Computed values

tin triphosphide in R-3m, #166
functional: PET-OMat-S (machine-learned potential)
remark: without LO-TO splitting
maximum zone-center phonon frequency (no LO-TO splitting): 392 cm⁻¹

lithium metavanadate in P2<sub>1</sub>/m, #11
functional: r²SCAN+rVV10
shear modulus μ: 37 GPa
elastic modulus: 92.3 GPa

manganese(IV) chloride in P2/c, #13
functional: r²SCAN+rVV10
theoretical VBM–CBM gap: 1.21 eV

ordered VTa<sub>0.5</sub>Nb<sub>0.5</sub>C<sub>2</sub> in C2/m, #12
functional: r2SCAN
N(E) within ~0.2 eV of E<sub>F</sub>: 0.403 states/eV per atom

ruthenium diselenide in Pa-3, #205
functional: PBE
cell volume per atom: 17.9 Å³/atom
experimental value: volume 17.42 Å³/atom (diffraction)

Mg2Ti3N5 in I41/a
functional: r2SCAN
bulk modulus B<sub>0</sub>: 236 GPa

LaOs<sub>3</sub>Si<sub>2</sub> (lanthanum osmium silicide) in P6/mmm, #191
functional: r2SCAN
remark: the magnetic order is undecided
magnetization M: 0.00 μB/atom

caesium platinide in P6<sub>3</sub>/mmc, #194
functional: PBE
theoretical density: 6.33 g/cm3
cohesion energy: 2.31 eV per atom

ordered PdIn<sub>0.5</sub>Al<sub>0.5</sub> in Fm-3m, #225
functional: r2SCAN
ΔH<sub>f</sub>: -0.67 eV per atom

caesium hexafluorogermanate in P-3m1, #164
functional: r²SCAN+D3(BJ)
remark: doubtful: it includes the strain energy of another functional's geometry
ΔH<sub>f</sub>: -3.04 eV per atom

HfScN<sub>2</sub> (hafnium scandium nitride) in P4/nmm, #129, (2+2) SL
functional: PBEsol
theoretical density: 9.285 g/cm3
mean nearest-neighbour distance: 2.203 angstrom
a-axis lattice constant: 3.166 angstrom
lattice parameter c: 8.974 angstrom
mean interatomic distance between hafnium and its 6 nearest neighbouring atoms: 2.240 angstrom
mean interatomic distance between scandium and its 6 nearest neighbouring atoms: 2.242 angstrom

alpha-elemental tin in Fd-3m, #227, (001) in-plane biaxial strain of -3%
functional: PBE
N(E) within ~0.2 eV of E<sub>F</sub>: 0.062 states/eV per atom